First-principles data

Compound & Symmetry & Case & Method & Remark & Result & experimental value \\
\hline
Li2IrF & R-3m & - & DFT (PBEsol) & - & electron-phonon resistivity at 300 K 14 uOhm cm & - \\
NH4SnI3 & R3m & - & r2SCAN meta-GGA & - & mass density 3.43 g/cc; decomposition energy (negative if stable) 32 meV atom⁻¹; atomization energy per atom 2.82 eV/atom & - \\
InI2F & P63/mmc & - & r2SCAN+rVV10 & - & mass density 5.20 g/cc; decomposition energy (negative if stable) 223 meV atom⁻¹; atomization energy per atom 2.74 eV/atom & - \\
α-SnO & P4/nmm & two-dimensional (2D) nanosheet, 3 layers & DFT-LDA & - & energy of cleavage 0.6 J/m² & - \\
AlTi & Pnma & - & DFT (PBEsol) & - & electron-phonon resistivity at 300 K 55 uOhm cm & AlTi (P4/mmm): resistivity 31 μΩ cm (295 K) \\
AlWHfC & P$\bar{6}$m2 & - & DFT (PBEsol) & - & elastic stiffness coefficient c$_{33}$ 303.9 GPa; elastic stiffness coefficient c$_{44}$ 135.6 GPa; Voigt-Reuss-Hill Poisson ratio ν$_{VRH}$ 0.235; polycrystalline longitudinal elastic wave velocity v$_l$ 5.451 km s⁻¹; transverse acoustic velocity v$_T$ in polycrystalline form 3.208 km s⁻¹; elastic Debye temperature θ$_D$ 434.8 K & - \\
YScP & Pnma & - & DFT (PBEsol) & - & mass density 4.54 g/cc; electronic DOS g(E$_F$) 1.09 per eV per atom & - \\
CaC$_6$ & Pm$\bar{3}$m & - & DFT (PBEsol) & - & density of states within about 0.2 eV of the Fermi energy 0.533 states/eV per atom & - \\
NiPrH$_3$ (111) surface & Cmcm & - & r2SCAN meta-GGA & - & E$_{surf}$ 0.9 J/m² & - \\
Sn$_2$Hg$_3$Cs$_2$ & I2$_1$3 & - & DFT (PBE) & - & ΔE$_f$ -0.2 eV/atom & - \\
Hg4ZrCl5 & Amm2 & wavelength: 633, thickness: 10 & r2SCAN+rVV10 & - & b* color value (+ yellow, − blue) 3; metric chroma (C*) 3; solar-weighted absorptance of a planar surface 64 %; T$_{vis}$ (daylight, 10 nm thick film) 83 %; width of the spectral range with hyperbolic behavior 0.97 eV; ΔR between polarizations at 633 nm 60 points & - \\
CuPt-ordered InGaSb2 & R3m & - & DFT (PBE) & - & volume per atom 33 Å³ per atom & - \\
TaKO$_3$ & Pm$\bar{3}$m & - & DFT (PBEsol) & - & Voigt-Reuss-Hill Poisson ratio ν$_{VRH}$ 0.239; polycrystalline longitudinal elastic wave velocity v$_l$ 7.325 km s⁻¹; transverse acoustic velocity v$_T$ in polycrystalline form 4.290 km s⁻¹; elastic Debye temperature θ$_D$ 606.9 K & Poisson's ratio 0.27, Debye temperature 594 K (cubic perovskite, from elastic constants) \\
Bi$_2$TeS$_2$ & C2/m & - & r2SCAN+D4 & - & net magnetization 0.0 μB per atom & - \\
Al2AsP & P-4m2 & - & DFT (PBE) & - & calculated VBM–CBM gap 1.3 eV & - \\
ordered Ga$_{0.125}$Sc$_{0.75}$Al$_{0.125}$N & Pmm2 & - & MACE-MPA-0 (machine-learned potential) & - & ΔE$_f$ -1.6 eV/atom & - \\
ordered ZnS$_{0.5}$Se$_{0.5}$ & P3m1 & +3% biaxial strain in the (11-20) plane & DFT (PBEsol) & - & m$_e$* 0.12 m_e & - \\
GaCuF$_6$ & P2$_1$/c & - & DFT (PBE) & - & ΔE$_f$ -2.0 eV/atom & - \\
Al2BAs3 & I-4m2 & -1% biaxial strain in the (110) plane & HSE06 hybrid DFT & - & calculated VBM–CBM gap 1.4 eV & - \\
ordered Sr$_{0.5}$Ca$_{0.5}$CoN & Pmmm & transition: Néel & r2SCAN linear response, mean field & - & molecular-field Néel point from a linear-response calculation 1356 K & - \\
sinoite (Si$_2$ON$_2$) & - & - & r2SCAN, with polar phonons by Feynman's polaron & - & large-polaron mass m$_{pol}$ (electrons) 0.570 m_e; effective mass of the large hole polaron 4.962 m_e & - \\
AlAg$_2$Sc & Fm$\bar{3}$m & - & r2SCAN meta-GGA & - & net magnetization 0.0 μB per atom & - \\
ordered Cs$_{0.75}$Rb$_{0.25}$Br & Pm$\bar{3}$m & - & DFT (PBEsol) & - & polycrystalline shear modulus in the Voigt-Reuss-Hill approximation 5.89 GPa; modulus of elasticity (Hill average) 15.33 GPa; maximum phonon frequency at Γ (simulation cell) 82.18 cm⁻¹; formation energy referenced to the Fm$\bar{3}$m phases of RbBr and CsBr 6.384 meV atom⁻¹; Voigt-Reuss-Hill Poisson ratio ν$_{VRH}$ 0.300; polycrystalline longitudinal elastic wave velocity v$_l$ 2.363 km s⁻¹ & - \\
Tl2PdI4Cl2 & Pc & - & HSE06 hybrid DFT & - & calculated E$_g$ (direct) 1.04 eV & - \\
Be$_3$Bi$_4$O$_3$ & P321 & - & r2SCAN+rVV10 & - & volume per atom 23 Å³ per atom & - \\
Mo$_3$Ta$_2$ & R$\bar{3}$m & - & EAM (force field) & - & lowest zone-center optical phonon frequency (negative if imaginary) 128.7 cm⁻¹ & - \\
LaBO3 & R3m & - & r2SCAN meta-GGA & without LO-TO splitting & highest phonon wavenumber at q = 0 (without LO–TO splitting) 1278 cm⁻¹ & - \\
CaCO$_3$-IIIb & - & - & r2SCAN meta-GGA & - & ΔE$_f$ -2.4 eV/atom & CaCO3 (phase not stated): formation enthalpy -1207.1 kJ/mol (298 K, polymorph not named, listed separately from calcite) \\
Sr$_3$PO$_4$N & Fmm2 & - & r2SCAN+U, at the ground state's structure & - & estimated E$_{CBM}$ − E_5d for Eu²⁺ 0.79 eV & - \\
rutile CrO$_2$ & P4$_2$/mnm & - & r2SCAN+U, harmonic & - & lowest ω$_{opt}$(Γ) (r2SCAN+U, < 0 if imaginary) 154 cm⁻¹; r2SCAN+U maximum zone-center phonon frequency without the nonanalytic correction 681 cm⁻¹; lowest phonon frequency at cell-doubling wave vectors (r2SCAN+U, negative if imaginary) 119 cm⁻¹; imaginary soft-mode frequency from r2SCAN with a Hubbard U correction (most negative value, 0 if none) 0 cm⁻¹; maximum phonon frequency ω$_{max}$ calculated with r²SCAN+U 683 cm⁻¹; average vibrational frequency from r2SCAN with a Hubbard U correction 420 cm⁻¹ & highest zone-centre phonon 682 cm⁻¹ (polarized Raman spectroscopy) \\
Y$_2$O$_5$C & Cmcm & element: O & r2SCAN, with a core hole & - & average O 1s binding energy (core-hole method) 529.10 eV; span of 1s XPS binding energies over all oxygen sites 2.51 eV & - \\
ScB$_2$C$_2$ & P4/mbm & - & DFT (PBEsol) & - & incompressibility 195 GPa & - \\